DFT results

Formula	Space group	System	Method	Bulk modulus B_0 [GPa]	lab value
tetragonal Zn3RhY4	P4/mmm, #123	-	r2SCAN meta-GGA	75	-
TlInF6	R-3	on the lattice of BiInF6	PET-MAD-S 1.6 (machine-learned potential)	16	-
MAX-phase AlCr2C	-	-	SCAN	171	bulk modulus = 138 GPa (polycrystal, ultrasonic speeds of sound)
monoclinic ZrCu2Te3	C2/m, #12	-	DFT (PBEsol)	48	-
tetragonal CdHg2	I4/mmm, #139	-	r2SCAN meta-GGA	40	-
monoclinic InIrBa	C2/m, #12	-	r2SCAN meta-GGA	43	-
Rb2ZnAlAs2Br	Cmme	-	r2SCAN meta-GGA	28	-
InNaGe2O6 pyroxene	-	-	r2SCAN meta-GGA	86	-
monoclinic C10H18CdN4O8	C2/m, #12	-	r2SCAN+rVV10	24	-
tetragonal Ru2MgSrGe2	P4mm, #99	-	r2SCAN meta-GGA	67	-
tetragonal Ru2YAs2	I4/mmm, #139	-	r2SCAN meta-GGA	147	-
pyrite CoS2	-	-	r2SCAN meta-GGA	116	bulk modulus = 118.3 GPa (cattierite, single crystal, isothermal, linear P-V fit to 3.6 GPa, static compression)